Simulation summary

Within PET-OMat-S (machine-learned potential), Si5P6O25 in No. 148 (biaxially strained by +3.6% in the (0001) plane) is found to have a strain energy of 13.00 meV per atom and a ⟨σ∥⟩ (tension positive) of 4.813 GPa.
Within MACE-MPA-0 (machine-learned potential), Ba2InSbS5 in No. 36 (remark: without LO-TO splitting) is found to have a maximum zone-center phonon frequency (no LO-TO splitting) of 317 cm⁻¹.
Within PW91, rock-salt TaC in No. 225 is found to have a formation enthalpy of -0.7 eV per atom. Experimentally, TaC (Fm-3m) has a formation enthalpy of -144.1 kJ/mol, or -0.7467 eV/atom (298 K).
Within PBE, Tl2RaF4 in No. 139 is found to have a crystal density of 6.63 g/cm3 and an E_coh of 4.03 eV per atom.
Within rev-vdW-DF2, BN in F-43m is found to have a formation enthalpy of -1.4 eV per atom. When it is measured, the formation enthalpy is -266.8 kJ/mol, or -1.383 eV/atom (cubic (c-BN), 298 K, fluorine combustion calorimetry).
The (111) surface plane of LiMgPtSb in No. 216 was studied in r2SCAN+rVV10, where its specific surface energy equals 0.8 J/m^2.
Within r2SCAN+U, CoInF3 in Pm-3m is found to have a computed minimum direct band gap of 2.91 eV.
Within HSE06, AgZnF3 in No. 167 is found to have a computed minimum direct band gap of 3.97 eV.
Within r2SCAN, rhombohedral KIO3 is found to have a net spin moment of 0.0 Bohr magnetons per atom.
the Ga3InAs4 structure under an imposed strain of +0.45% was studied in HSE with spin-orbit coupling, exact exchange interpolated by composition, where its energy offset of the lowest satellite valley (X or L) equals 0.564 eV.
Sc4Ru7SiAs5 in No. 107 was studied in r2SCAN, where its crystal density equals 8.11 g/cm3, its formation energy ΔEcp relative to the most competing phases equals 27 meV per atom, its E_coh equals 5.53 eV per atom and its total DOS at the Fermi energy equals 0.32 per eV per atom.
rhombohedral Pb2ScNbO6 in No. 160 was studied in r2SCAN+rVV10, where its formation enthalpy equals -2.6 eV per atom.
SnSi2 in No. 141 was studied in PET-OMat-S (machine-learned potential), where its Voigt–Reuss–Hill shear modulus equals 39.35 GPa, its Hill-averaged Young's modulus equals 97.69 GPa, its C11 equals 119.5 GPa, its C12 equals 26.33 GPa, its C13 equals 43.57 GPa and its C33 equals 100.3 GPa.
Within PBEsol, PbTiO3 in P4mm (+3% biaxial strain in the (001) plane) (remark: without LO-TO splitting) is found to have a maximum zone-center phonon frequency (no LO-TO splitting) of 590 cm⁻¹. As measured, unstrained PbTiO3 (tetragonal, P4mm) has a highest zone-centre phonon of 794 cm⁻¹ (single crystal, A1(LO3) mode, Raman).
Within r2SCAN+rVV10, TlSbTe2 in No. 2 is found to have a computed band gap of 0.4 eV.
Within HSE06, SrGeO3 in Pm-3m is found to have a computed minimum direct band gap of 2.81 eV, a crystal density of 6.32 g/cm3 and a formation energy ΔEcp relative to the most competing phases of 123 meV per atom. In the lab, it shows a smallest direct gap of 3.5 eV (cubic perovskite). In the lab, SrGeO3 (triclinic, P-1) shows a density of 4.47 g/cm³ (direct density measurement).